Calculations on MgAg2TiS4 [I-42m] with r2SCAN meta-GGA yield a mean electron mass of 1.29 electron masses.
With r2SCAN meta-GGA, we obtain for monoclinic Sr₃Ag₂Zn₂ [C2/m] an elastic constant (C46) of 0.1 GPa.
Calculations on monoclinic HgRuBr₆ [C2/m] with r2SCAN+rVV10 yield an energy above hull of 16 meV/atom, a cohesive energy of 2.44 eV/atom, a density of 5.60 g/cm³ and a formation energy with spin-orbit coupling of -0.399 eV/atom.
Calculations on Mg5ZnN4 [Pmmn] (at 600 K) with r2SCAN meta-GGA yield a lattice thermal conductivity within one 100 nm grain (a) of 3.0 W/(m K), a lattice thermal conductivity within one 100 nm grain (b) of 3.0 W/(m K) and a lattice thermal conductivity within one 100 nm grain (c) of 2.9 W/(m K).
With r2SCAN meta-GGA, we obtain for monoclinic Y₆P₂SeS₃ [C2/m] a reflectance (450 nm) of 15 %, a reflectance (550 nm) of 8 %, a reflectance (633 nm) of 59 % and a reflectance (650 nm) of 65 %.
When Sr2SnS3F2 (Pnma) is measured, a = 5.936, b = 18.842, c = 5.949 Å (diffraction, on the paper's own axes). Calculations on orthorhombic Sr₂SnS₃F₂ [Pnma] with LAK yield a lattice constant a of 6.024 Å, a lattice constant b of 19.005 Å and a lattice constant c of 6.025 Å.
With DFT (PBEsol), we obtain for the (112̄0) face of rhombohedral Rh₂Co₅ [R3̄m] (3.8 Å thick) a mean distance to the nearest neighbour of 2.341 Å, a distance between the film's outermost nuclei of 2.520 Å and a shortest distance between two atoms of 2.214 Å.
With TM, we obtain for AgCuHgSiS4 [I-4] a hole mass (harmonic mean over directions) of 0.369 m_e.